Simulation summary

With DFT-HSE06, we obtain for Be₄CsP₃ (P4/mmm, #123) a calculated band-gap energy of 1.41 eV.
With GW (G0W0 from r²SCAN), we obtain for tetragonal SiS₂ (I4̄2d, #122) a calculated band-gap energy of 4.85 eV.
With r²SCAN+U, we obtain for AlCoMg₃₀O₃₂ (P4/mmm, #123) a calculated band-gap energy of 2.07 eV.
Calculations on LiCmCu₂P₂ (P3̄m1, #164) with DFT-HSE06 yield a calculated band-gap energy of 0.00 eV.
Calculations on AgCo₂Ru (P3m1, #156) with DFT-r2SCAN yield a calculated band-gap energy of 0.00 eV.
Calculations on AlNd₃O₆ (Cmc2₁, #36) with DFT-HSE06 (remark: 4f levels left out) yield a calculated band-gap energy of 5.73 eV.
With N12, we obtain for VSe2 (P42/mnm) a calculated band-gap energy of 0.00 eV.
Calculations on NbScC₂ (R3̄m, #166) with DFT-HSE06 yield a calculated band-gap energy of 0.00 eV.
Calculations on Ce₂N₂Cl₅ (Cmmm, #65) (pressure: 3 GPa) with DFT-HSE06 yield a calculated band-gap energy of 0.00 eV.
As measured, PtO2 (P-3m1) has a band gap of 1.8 eV (nanostructure, quoted from Jin et al.). Calculations on CaCl2-type PtO₂ with DFT-HSE06 yield a calculated band-gap energy of 2.04 eV.
With DFT-HSE06, we obtain for GaRuFeNb (F4̄3m, #216) a calculated band-gap energy of 0.00 eV.
Calculations on CuNiP (F4̄3m, #216) with DFT-r2SCAN yield a calculated band-gap energy of 0.00 eV.
Calculations on Rh₈Ge (I4/mmm, #139) with DFT-HSE06 yield a calculated band-gap energy of 0.00 eV.
Calculations on Np₂KS₄ (P2/m, #10) with DFT-HSE06 yield a calculated band-gap energy of 0.67 eV.
With DFT-HSE06, we obtain for Ni₄PtFe₃ (C2/m, #12) (ε_biax = -3% in the (010) plane) a calculated band-gap energy of 0.00 eV.
Calculations on PdNaPSe₄ (I4/mcm, #140) with DFT-HSE06 yield a calculated band-gap energy of 1.68 eV.